Computed values

DFT-r2SCAN gives orthorhombic CoMo2B2 [Immm, orthorhombic] an αa (300 K) of 5.1 ×10⁻⁶ K⁻¹, an axial thermal expansivity (1/b)(db/dT) at 300 K of 5.7 ×10⁻⁶ K⁻¹ and an αc(300 K) of 6.6 ×10⁻⁶ K⁻¹.
DFT-r2SCAN predicts that α-Sr3P2O8 has an αa (300 K) of 17.6 ×10⁻⁶ K⁻¹, an axial thermal expansivity (1/b)(db/dT) at 300 K of 17.6 ×10⁻⁶ K⁻¹ and an αc(300 K) of 11.9 ×10⁻⁶ K⁻¹.
DFT-r2SCAN predicts that tetragonal BeHgSe2 [I-42d, tetragonal] has an αa (300 K) of 10.0 ×10⁻⁶ K⁻¹, an axial thermal expansivity (1/b)(db/dT) at 300 K of 10.0 ×10⁻⁶ K⁻¹ and an αc(300 K) of 6.3 ×10⁻⁶ K⁻¹.
DFT-r2SCAN predicts that Ti2InN [P63/mmc] has an αa (300 K) of 11.8 ×10⁻⁶ K⁻¹, an axial thermal expansivity (1/b)(db/dT) at 300 K of 11.8 ×10⁻⁶ K⁻¹ and an αc(300 K) of 3.8 ×10⁻⁶ K⁻¹.
r2SCAN+rVV10 predicts that rhombohedral SnGe7Te8 [R3m, rhombohedral] has an αa (300 K) of 17.5 ×10⁻⁶ K⁻¹, an axial thermal expansivity (1/b)(db/dT) at 300 K of 17.5 ×10⁻⁶ K⁻¹ and an αc(300 K) of 6.2 ×10⁻⁶ K⁻¹.
DFT-r2SCAN predicts that tetragonal InCu2Ho2 [P4/mbm, tetragonal] has an αa (300 K) of 12.5 ×10⁻⁶ K⁻¹, an axial thermal expansivity (1/b)(db/dT) at 300 K of 12.5 ×10⁻⁶ K⁻¹ and an αc(300 K) of 15.4 ×10⁻⁶ K⁻¹.
As measured, ZrB2 (P6/mmm) has a linear thermal expansion coefficient of 6.8 10⁻⁶/K (hexagonal, in the basal plane, 298 to 1273 K) and a linear thermal expansion coefficient of 5.9 10⁻⁶/K (along c, 300 K, high-temperature X-ray powder diffraction). DFT-r2SCAN predicts that AlB2-type ZrB2 has an αa (300 K) of 4.6 ×10⁻⁶ K⁻¹, an axial thermal expansivity (1/b)(db/dT) at 300 K of 4.6 ×10⁻⁶ K⁻¹ and an αc(300 K) of 5.9 ×10⁻⁶ K⁻¹.
DFT-r2SCAN predicts that tetrataenite (NiFe) has an αa (300 K) of 21.0 ×10⁻⁶ K⁻¹, an axial thermal expansivity (1/b)(db/dT) at 300 K of 21.0 ×10⁻⁶ K⁻¹ and an αc(300 K) of -2.9 ×10⁻⁶ K⁻¹.